orthorhombic Cs₂Cd₃Te₄ in Ibam, No. 72 by HSE06+D3 -> lattice parameter a 6.628 Å, b-axis length 12.918 Å, c 15.203 Å [expt.: a = 6.667, b = 13.01, c = 15.39 Å (diffraction, on the paper's own axes)]